Computed values

Crystal & Symmetry & System & Method & Calculated bandgap [eV] & experimental value \\
\hline
ZrSi₃C₄ & No. 38 & constrained to the TiSi₃C₄ lattice & HSE06 & 1.5 & - \\
Lu₂Pd₂Si (lutetium palladium silicide) & No. 71 & - & rev-vdW-DF2 & 0.0 & - \\
SnPb₅S₅Se & No. 156 & +3.6% biaxial strain parallel to (0001) & LDA & 0.0 & - \\
stannite Ag2CdGeSe4 & I-42m & - & HSE06 & 0.9 & - \\
YScSe3 & C2/m & - & HSE06 & 1.4 & - \\
Li₂CuSb (lithium copper antimonide) & No. 216 & - & HSE06 & 0.9 & - \\
Sn₂Co₂YLaC & No. 8 & - & HSE06 & 0.0 & - \\
NaSCN·2H2O & C2/c & - & HSE06 & 5.3 & - \\
C14H18Cl4MoN2 & C2/m & - & HSE06 & 1.7 & - \\
LiBO2 & I-42d & - & HSE06 & 9.2 & LiBO2 (P21/c): optical gap 7.56 eV (vacuum-UV transmission cutoff) \\
Ca₈As₅H & No. 82 & - & HSE06 & 2.0 & - \\
Cr3Mo5 & Im-3m & - & HSE06 & 0.0 & - \\
Ti₅Mo₃ intermetallic & No. 123 & -0.75% [001] uniaxial strain & PBEsol & 0.0 & unstrained Ti0.625Mo0.375 (alloy, bcc, Im-3m): band gap 0 eV (a metal, no gap) \\
AmMgSi₂O₆ & No. 15 & - & HSE06 & 2.0 & - \\
Ag₅Cu₃F₁₂ (silver copper fluoride) & No. 189 & - & HSE06 & 0.0 & - \\
Nb2MoO8 & P1 & +2.4% biaxial strain in the (001) plane & HSE06 & 3.6 & - \\
CsK₂InCl₆ (cesium potassium indium chloride) & No. 148 & - & PBEsol & 3.8 & - \\
RbYbS₂ (rubidium ytterbium sulfide) & No. 166 & - & HSE06 & 2.2 & - \\
YSc₂In₂N₅ (yttrium scandium indium nitride) & No. 160 & +1.5% [0001] uniaxial strain & LDA & 0.5 & - \\
Ti₃Ni₂Zn₃ intermetallic & No. 189 & - & r2SCAN & 0.0 & - \\
Al6Sn5 & R-3c & - & HSE12 & 0.6 & - \\
NaPb₂PuBr₈ (sodium lead plutonium bromide) & No. 2 & - & HSE06 & 3.2 & - \\
InGa7Se5S3 & P3m1 & -1.5% biaxial strain in the (0001) plane & HSE06+D3 & 2.2 & - \\
NbPt3S8 & P-3m1 & - & HSE06+D3(BJ) & 0.0 & - \\
AgCaSeI & No. 166 & - & HSE06 & 2.5 & - \\
ZrTi2NbN4 & R3m & on the lattice of ZrTi2VN4 & r2SCAN & 0.0 & - \\
Ba₂SiS₄ & No. 62 & - & HSE06 & 4.1 & - \\
TaMoN₂ (tantalum molybdenum nitride) & No. 31 & - & HSE06 & 0.0 & - \\
AlGa₃SbN₃ & No. 6 & - & HISS & 0.0 & - \\
Rb₂B₂Se₇ & No. 15 & - & HSE06 & 2.8 & - \\
Co4Pd5 & I4/mmm & - & r2SCAN & 0.0 & - \\
K2Pb(CO3)2 & R-3m & - & HSE06 & 4.6 & - \\